| Compound | Symmetry | Case | Theory | Remark | Result | observed |
|---|---|---|---|---|---|---|
| Na2Ru2O7 | C2/m | - | r²SCAN | - | energy above the hull (EAH) 21 meV/atom; cohesive energy of the solid 4.41 eV atom⁻¹; ρ_calc 3.59 g/cm3 | - |
| ZnIn2SnP4 | I-42m | Al on Sn's site, in the growth that favours it most | r2SCAN with HSE06 band edges | - | defect formation energy of the 0 charge state for EF at the valence band edge 0.88 eV; defect formation energy of the -1 charge state for EF at the valence band edge 0.91 eV | - |
| Pt2 Ta1 | Cmcm | - | r²SCAN | - | ρ_calc 19.62 g/cm3; mean nearest-neighbor separation 2.718 Å; cell parameter a 8.437 Å; unit cell dimension b 4.809 Å; c 4.766 Å; shortest distance between platinum and a neighbouring atom 2.718 Å | a = 8.403, b = 4.785, c = 4.744 Å (diffraction, on the paper's own axes) |
| Pt(111) deposited on ZrSiO₄(100) | - | - | r2SCAN+rVV10 with HSE06 band edges | - | n-SBH 2.79 eV | - |
| Mg2 N3 V1 | Cmc2₁ | C substituting for N, site 4a at 0 0.36 0.13 | r2SCAN with HSE06 band edges | - | N_unpaired (q = +3) 0.00; N_unpaired (q = +1) 0.00; N_unpaired (q = 0) 1; N_unpaired (q = -1) 0.00 | - |
| Al1 In1 Se4 Zn1 | I4̄ | - | r2SCAN+rVV10 | - | shear elastic modulus 23 GPa; Young's modulus of elasticity 58 GPa | - |
| Ag1 Cl7 Rb2 | C2/m | (010)-oriented surface, 10.3 Å film | HISS | - | surface EA 6.11 eV | - |
| Hf3TiO8 | P-43m | - | PBEsol, of the electrons alone, at long wavelengths | - | refractive index 2.357; birefringence magnitude 0.000 | - |
| Na4Y3SbTe8 | R-3m | - | r2SCAN+rVV10 | - | EFG Vzz (Y) -0.38 ×10²¹ V/m²; ηQ(Y) 0.98; EFG Vzz (Sb) -2.63 ×10²¹ V/m²; ηQ(Sb) 0.00; Sb quadrupolar coupling magnitude 34.6 MHz; highest pure quadrupole resonance frequency of antimony 10.4 MHz | - |
| SiAlON glass (29.9 at.% Si, 10 at.% Al, 30.6 at.% O and 29.4 at.% N) | - | - | r2SCAN+rVV10 | a learned potential made the glass; this method failed its lab check; its conductivities tend to be low | thermal conductivity (Allen-Feldman, 300 K) 1.19 W/(m·K); thermal diffusivity coefficient at 300 K 0.583 mm²/s | - |
| Cr4 Mo3 W1 | Pmmm | - | r²SCAN | - | EFG Vzz (W) -1.39 ×10²¹ V/m²; ηQ(W) 0.38 | - |
| Ca2 Ni1 Zn2 | C2/m | - | r²SCAN | metallic, and in good metals electrons carry most of the heat | ratio of bulk modulus to shear modulus 2.52; longitudinal speed of sound 4.11 km s⁻¹; shear sound velocity 2.09 km s⁻¹; mean sound velocity vm 2.34 km s⁻¹; Debye temperature TD 250 K; minimal lattice thermal conductivity (k_min) 0.59 W/(m·K) | - |